DFT results

At the r2SCAN+rVV10 with HSE06 band edges level, the CsAuCl3(112) [I4/mmm]/LaAlO3(110) [Pm-3m] heterojunction shows a valence offset (film less substrate) of 0.36 eV and a conduction offset (film less substrate) of -3.67 eV.
At the r2SCAN meta-GGA level, Ba2CrN3 (P-1) shows a mean electron mass of 1.00 m_e.
At the r2SCAN + spin-orbit coupling level, Bi2Ge3S6 (C2/m) (remark: The undoped crystal's own electrons and holes change the coefficient by 10 μV/K or more up to 10¹⁸ per cm³ at 300 K, up to 10¹⁹ at 600 K and up to 10²⁰ at 900 K, and the second set's often at heavier doping and lower temperature too. Those values, of which some even have their sign reversed, hang on the gap, and on giving electrons and holes the same relaxation time. r2SCAN usually makes a gap too narrow. HSE06 gives these bands a gap of 0.38 eV) shows a undoped Seebeck coefficient with scattering by density of states (300 K) of -57 μV/K, a undoped Seebeck coefficient with scattering by density of states (600 K) of -104 μV/K and a undoped Seebeck coefficient with scattering by density of states (900 K) of -92 μV/K.
At the r2SCAN+rVV10 with HSE06 band edges level, the Bi2O2Se(112) [I4/mmm]/AlInN2(110) [Pmc21] [wurtzite (10-10)] heterojunction shows a valence offset (film less substrate) of 0.33 eV.
According to WC, Na3LuCl6 (R3) has an energy of formation of -2.11 eV/atom.
According to r2SCAN+rVV10, BiInTeS2 (P21/m) has an elastic constant (C46) of -2.4 GPa.
According to r2SCAN meta-GGA, sanguite (potassium trichlorocuprate(II)) has a distance to the next valence band of its spin of 0.00 eV.
According to Boltzmann equation in r2SCAN, La3GaTe2 (Fddd) has a share of the lattice thermal conductivity that is tunnelling between modes at 300 K by the Boltzmann equation in r2SCAN of 6.98 % and a mean width of the phonons, as a share of their frequency, at 300 K by the Boltzmann equation in r2SCAN of 0.54 %.
According to r2SCAN meta-GGA, BaRuGe3 (I4mm) has a mean Bader charge (Ba) of 1.22 e, a mean Bader charge (Ru) of -0.62 e and a mean Bader charge (Ge) of -0.20 e.
At the r2SCAN meta-GGA level, ScGaO3 (P63cm) shows a mean on site force constant (Sc) of 232 N/m, a mean on site force constant (Ga) of 320 N/m and a mean on site force constant (O) of 221 N/m.
According to GFN1-xTB (tight binding), SnSi5C6 (C222) has a longitudinal speed of sound in a polycrystal of 9.512 km/s, a transverse speed of sound in a polycrystal of 5.560 km/s and an elastic Debye temperature of 812.2 K.
At the r2SCAN+rVV10 level, monolayer ZrS3 on RhTe2 shows a unrelaxed work of separation of 0.283 J/m², a spacing of 3.44 Å, a work function of the contact of 5.19 eV and a change of vacuum level on adding the sheet of -0.0345 eV.
According to r2SCAN meta-GGA, CrRu5Ga4 (P4/mmm) has a shear modulus of 112 GPa, a Young's modulus of 288 GPa, a Poisson ratio of 0.29, a density of 10.4 g/cm³, a hydrostatic bulk modulus of 227 GPa and a universal anisotropy index of 0.21.
According to r2SCAN meta-GGA, a (001)-oriented surface of Zr6CON (P42nm) (terminated by Zr2O over Zr2C) has a work function of 3.09 eV.
According to r2SCAN meta-GGA, CeYZn2As2O2 (P4mm) has a nearest neighbours (Y–O) of 2.26 Å, a nearest neighbours (Ce–O) of 2.34 Å and a nearest neighbours (Zn–As) of 2.54 Å.
At the HSE06 hybrid DFT level, AuCuBrI (P3m1) shows an energy of formation of -0.26 eV/atom.
According to r2SCAN meta-GGA, Zr2AlC MAX phase (P63/mmc) (remark: metallic, and in good metals electrons carry most of the heat) has an electronic thermal conductivity by Wiedemann Franz at 300 K of 32 W/(m K), a bulk over shear modulus of 1.34, a longitudinal sound speed of 7.04 km/s, a transverse sound speed of 4.30 km/s, a mean sound speed of 4.75 km/s, a Debye temperature of 546 K and a minimum lattice thermal conductivity of 1.3 W/(m K).
According to r2SCAN meta-GGA, ordered MgSiP0.5Sb0.5As (C2) ((001)-plane biaxial strain: -1.5%) has a lowest optical phonon at the zone centre (negative if imaginary) of 76.75 cm⁻¹.
According to r2SCAN+rVV10, C10H14B2CdCl4N2O4 (P-1) has an energy above hull of 184 meV/atom, a cohesive energy of 4.69 eV/atom and a density of 2.07 g/cm³.
At the B1WC level, FrVTe2 (C2/c) (remark: doubtful) shows a theoretical widest gap near the Fermi level of 0.986 eV and a theoretical gap between filled and empty levels of 0.986 eV.
At the HSE06 hybrid DFT level, the v_V defect in brannerite-type magnesium metavanadate shows a transition level above valence band (+2/+1) of 1.32 eV, a transition level below conduction band (+2/+1) of 2.84 eV, a transition level above valence band (+1/0) of 1.64 eV, a transition level below conduction band (+1/0) of 2.52 eV, a transition level above valence band (0/-1) of 1.94 eV and a transition level below conduction band (0/-1) of 2.22 eV.
At the Boltzmann equation in r2SCAN+rVV10, with Se's mass set to 127.6 level, ordered Mg0.8Zn0.2Se (R3m) (temperature: 300, grain: 20, mass of: Se, mass: 127.6) shows a mean lattice thermal conductivity in grains of 20 nm at 300 K by the Boltzmann equation in r2SCAN, with one element's mass changed of 3.45 W/(m K).
According to HSE06 hybrid DFT, the V_O defect in C18H6F6N2O4 (P21/c) (site multiplicity 4, Wyckoff letter e, coordinates 0.18 0.66 0.31) has a transition level above valence band (0/-1) of 2.86 eV and a transition level below conduction band (0/-1) of 0.53 eV.
According to r2SCAN meta-GGA, Sc5Re8Si12 (Amm2) has a theoretical band gap of 0.00 eV.
At the r2SCAN meta-GGA level, Na2Fe2OSe2 (I4/mmm) shows a mean phonon frequency (Na) of 167 cm-1, a mean phonon frequency (Fe) of 152 cm-1, a mean phonon frequency (O) of 353 cm-1 and a mean phonon frequency (Se) of 128 cm-1.
According to r2SCAN+U, cubic strontium manganite has a gap slope with pressure of 24.7 meV/GPa, a theoretical gap slope with log volume of -4.67 eV, a theoretical least direct gap slope with log volume of -4.67 eV, a log moment slope with log volume of 0.44 and a hydrostatic bulk modulus of 189 GPa. Experiment gives SrMnO3 (4-layer polytype, P63/mmc) a bulk modulus of 136 GPa (powder, compression in nitrogen medium to 40 GPa).
At the optB88-vdW level, LiLa2FeO6 (R-3) (remark: not the ground state) shows a largest spin moment on one atom of 2.264 μB.
At the r2SCAN+rVV10 level, Na2MoS4 (P21/m) shows a field gradient Vzz (Mo) of 2.52 ×10²¹ V/m², a field gradient's asymmetry (Mo) of 0.85, a quadrupole coupling size (Mo) of 1.34 MHz and a highest NQR line (Mo) of 0.364 MHz.
At the r2SCAN meta-GGA level, a nearest-neighbor Mg_Zn–V_Ga pair in IGZO (P2/m) (ordered alloy structure) (remark: the host may rearrange around Mg_Zn–v_Ga(0); the host may rearrange around v_Ga(0); v_Ga can rearrange into a lower defect) shows a binding energy (positive if they attract) (Mg_Zn(0) + v_Ga(0) → Mg_Zn–v_Ga(0)) of 0.07 eV.
At the HSE06 hybrid DFT level, AgGeSiP3 (Cc) shows a theoretical least direct gap of 0.91 eV.
At the r2SCAN meta-GGA level, BaSr2Ga2Al3 (P63/mmc) shows a plasma frequency of 2.66 eV, a rms Fermi velocity of 4.48 ×10⁵ m/s, a resistivity times mean free path of 33.2 ×10⁻¹⁶ Ω m², a lowest plasma frequency of 1.95 eV, a highest plasma frequency of 2.95 eV and a resistivity times mean free path along best axis of 29.0 ×10⁻¹⁶ Ω m².
According to r2SCAN meta-GGA, La5Mg8Si8 (C2/m) has a resistivity times mean free path along worst axis of 147 ×10⁻¹⁶ Ω m².